Experimental results

Researchers measured CdH6C4SN3ClO3 (P-1, 38 atoms per cell, 100 K, diffraction) and found that its unit cell volume is 407.5 Å³, or 10.72 Å³ per atom.
Researchers measured Ti (α (hcp), P63/mmc, 2 atoms per cell) and found that its unit cell volume is 35.05 Å³, or 17.52 Å³ per atom.